DFT-PBEsol gives half-Heusler MgCuSb a mean coefficient of linear thermal expansion at T = 300 K of 15.77 ×10⁻⁶ K⁻¹, a mean Gruneisen parameter ⟨γ⟩ (300 K) of 1.756, a molar heat capacity at constant pressure and 300 K of 72.99 J/(mol K) and a S_298.15 of 102.63 J/(mol K).

PET-OMAD-S (machine-learned potential) gives hcp Ir in P63/mmc a mean coefficient of linear thermal expansion at T = 300 K of 8.018 ×10⁻⁶ K⁻¹, a mean Gruneisen parameter ⟨γ⟩ (300 K) of 3.067, a molar heat capacity at constant pressure and 300 K of 24.47 J/(mol K) and a S_298.15 of 35.46 J/(mol K). Measurements on Ir (Fm-3m) find a heat capacity of 25 J/(mol K) (293 K) and a standard entropy of 35.5 J/(mol K) (298.15 K, evaluated compilation). Measurements on Ir (close-packed, Fm-3m) find a Grüneisen parameter of 2.4. Measurements on Ir (fcc, Fm-3m) find a linear thermal expansion coefficient of 6.5 10⁻⁶/K (293 to 373 K).

DFT-r2SCAN predicts that VW₂N₃ (vanadium tungsten nitride) in No. 190 has a mean coefficient of linear thermal expansion at T = 300 K of 5.321 ×10⁻⁶ K⁻¹, a mean Gruneisen parameter ⟨γ⟩ (300 K) of 1.878, a molar heat capacity at constant pressure and 300 K of 116.46 J/(mol K) and a S_298.15 of 104.52 J/(mol K).

PET-OMAD-S (machine-learned potential) gives AlGa3O6 in Cm a mean coefficient of linear thermal expansion at T = 300 K of 6.759 ×10⁻⁶ K⁻¹, a mean Gruneisen parameter ⟨γ⟩ (300 K) of 1.176, a molar heat capacity at constant pressure and 300 K of 182.5 J/(mol K) and a S_298.15 of 166.4 J/(mol K).

DFT-PBEsol predicts that defect chalcopyrite zinc aluminum selenide (ZnAl2Se4) has a mean coefficient of linear thermal expansion at T = 300 K of 7.625 ×10⁻⁶ K⁻¹, a mean Gruneisen parameter ⟨γ⟩ (300 K) of 0.608, a molar heat capacity at constant pressure and 300 K of 160.37 J/(mol K) and a S_298.15 of 231.21 J/(mol K).

DFT-r2SCAN predicts that fergusonite yttrium niobate (YNbO4) has a mean coefficient of linear thermal expansion at T = 300 K of 8.587 ×10⁻⁶ K⁻¹, a mean Gruneisen parameter ⟨γ⟩ (300 K) of 1.507, a molar heat capacity at constant pressure and 300 K of 114.66 J/(mol K) and a S_298.15 of 110.88 J/(mol K).

DFT-r2SCAN predicts that stannite Cu2HgSiTe4 in I-42m has a mean coefficient of linear thermal expansion at T = 300 K of 9.953 ×10⁻⁶ K⁻¹, a mean Gruneisen parameter ⟨γ⟩ (300 K) of 1.142, a molar heat capacity at constant pressure and 300 K of 192.40 J/(mol K) and a S_298.15 of 335.52 J/(mol K).

DFT-r2SCAN gives niobium trialuminide (NbAl3) in No. 166 a mean coefficient of linear thermal expansion at T = 300 K of 10.80 ×10⁻⁶ K⁻¹, a mean Gruneisen parameter ⟨γ⟩ (300 K) of 1.832, a molar heat capacity at constant pressure and 300 K of 91.20 J/(mol K) and a S_298.15 of 97.84 J/(mol K).

DFT-PBEsol gives B2 ruthenium aluminide (RuAl) a mean coefficient of linear thermal expansion at T = 300 K of 7.907 ×10⁻⁶ K⁻¹, a mean Gruneisen parameter ⟨γ⟩ (300 K) of 1.837, a molar heat capacity at constant pressure and 300 K of 45.86 J/(mol K) and a S_298.15 of 50.56 J/(mol K).

PET-OMAD-S (machine-learned potential) gives Sc₂PS in No. 123 a mean coefficient of linear thermal expansion at T = 300 K of 9.501 ×10⁻⁶ K⁻¹, a mean Gruneisen parameter ⟨γ⟩ (300 K) of 1.428, a molar heat capacity at constant pressure and 300 K of 89.24 J/(mol K) and a S_298.15 of 93.64 J/(mol K).

DFT-r2SCAN predicts that beta-PdCu has a mean coefficient of linear thermal expansion at T = 300 K of 12.97 ×10⁻⁶ K⁻¹, a mean Gruneisen parameter ⟨γ⟩ (300 K) of 2.242, a molar heat capacity at constant pressure and 300 K of 49.50 J/(mol K) and a S_298.15 of 70.82 J/(mol K).

DFT-PBEsol predicts that gallium nitride (GaN) in No. 36 has a mean coefficient of linear thermal expansion at T = 300 K of 3.734 ×10⁻⁶ K⁻¹, a mean Gruneisen parameter ⟨γ⟩ (300 K) of 0.813, a molar heat capacity at constant pressure and 300 K of 35.64 J/(mol K) and a S_298.15 of 33.00 J/(mol K). As measured, GaN (P63mc) has a heat capacity of 35.4 J/(mol K) (single crystal, 298 K, DSC) and a standard entropy of 36.4 J/(mol K) (at 298 K, by low-temperature heat-capacity calorimetry). As measured, GaN (hexagonal, P63mc) has a linear thermal expansion coefficient of 5.59 10⁻⁶/K.

DFT-r2SCAN gives WC-type molybdenum monocarbide (MoC) a mean coefficient of linear thermal expansion at T = 300 K of 3.932 ×10⁻⁶ K⁻¹, a mean Gruneisen parameter ⟨γ⟩ (300 K) of 1.518, a molar heat capacity at constant pressure and 300 K of 35.20 J/(mol K) and a S_298.15 of 26.88 J/(mol K). Experiment gives MoC (phase not stated) a linear thermal expansion coefficient of 5.7 10⁻⁶/K (293 to 1273 K), a heat capacity of 30.9 J/(mol K) (298.15 K) and a standard entropy of 36.7 J/(mol K) (298.15 K).

DFT-PBEsol predicts that zinc-blende magnesium selenide (MgSe) (pressure: 1.5 GPa) has a mean coefficient of linear thermal expansion at T = 300 K of 2.640 ×10⁻⁶ K⁻¹, a mean Gruneisen parameter ⟨γ⟩ (300 K) of 0.288, a molar heat capacity at constant pressure and 300 K of 45.70 J/(mol K) and a S_298.15 of 65.86 J/(mol K). In the lab, MgSe (phase not stated) at ambient pressure shows a standard entropy of 62.8 J/(mol K) (298 K). In the lab, MgSe (rock salt, Fm-3m) at ambient pressure shows a heat capacity of 47.98 J/(mol K) (298 K).

PET-OMAD-S (machine-learned potential) gives t-hafnium oxide (HfO2) a mean coefficient of linear thermal expansion at T = 300 K of 13.32 ×10⁻⁶ K⁻¹, a mean Gruneisen parameter ⟨γ⟩ (300 K) of 2.405, a molar heat capacity at constant pressure and 300 K of 59.13 J/(mol K) and a S_298.15 of 63.87 J/(mol K). In experiments on HfO2 (P21/c), the linear thermal expansion coefficient is 5.27 10⁻⁶/K (295 K, compiled room-temperature measurements). In experiments on HfO2 (monoclinic, P21/c), the standard entropy is 59.4 J/(mol K) (298 K). In experiments on HfO2 (phase not stated), the heat capacity is 60.25 J/(mol K) (298.15 K).

DFT-r2SCAN gives AlGa₃N₄ (aluminum gallium nitride) in No. 215 a mean coefficient of linear thermal expansion at T = 300 K of 3.423 ×10⁻⁶ K⁻¹, a mean Gruneisen parameter ⟨γ⟩ (300 K) of 0.820, a molar heat capacity at constant pressure and 300 K of 135.12 J/(mol K) and a S_298.15 of 114.96 J/(mol K).